{"formula": "iron(II) oxide", "sg": "#71", "case": "gap: HSE06, wavelength: 589, thickness: 500", "experiment": "FeO (rocksalt, Fm-3m): electronic permittivity 9.6 (nonstoichiometric Fe1-xO, infrared)", "xc": "r²SCAN+U with independent particles and HSE06's gap", "variation of the optical absorption onset with polarisation [eV]": 0.70, "α at λ = 589 nm [per μm]": 0.00, "photovoltaic efficiency limit for an absorber thickness of 500 nm [%]": 2.4, "ε_∞ (IPA)": 4.76}
{"formula": "orthorhombic calcium titanate", "case": "gap: HSE06, wavelength: 589, thickness: 500", "experiment": "electronic permittivity 5.7 (single crystal, infrared reflectivity fit)", "xc": "r²SCAN with independent particles and HSE06's gap", "variation of the optical absorption onset with polarisation [eV]": 0.02, "α at λ = 589 nm [per μm]": 0.00, "photovoltaic efficiency limit for an absorber thickness of 500 nm [%]": 0.0, "ε_∞ (IPA)": 4.97, "Abbe number (ν_d)": 19.4}
{"formula": "V2TaTiO9I", "sg": "#85", "case": "gap: G0W0, wavelength: 589, thickness: 500", "xc": "r²SCAN+rVV10 with independent particles and G0W0's gap", "variation of the optical absorption onset with polarisation [eV]": 0.39}
{"formula": "tribarium silicate", "sg": "#140", "case": "gap: HSE06, wavelength: 589, thickness: 500", "xc": "r²SCAN with independent particles and HSE06's gap", "variation of the optical absorption onset with polarisation [eV]": 0.12, "α at λ = 589 nm [per μm]": 0.00, "photovoltaic efficiency limit for an absorber thickness of 500 nm [%]": 0.0, "ε_∞ (IPA)": 3.40, "Abbe number (ν_d)": 47.1}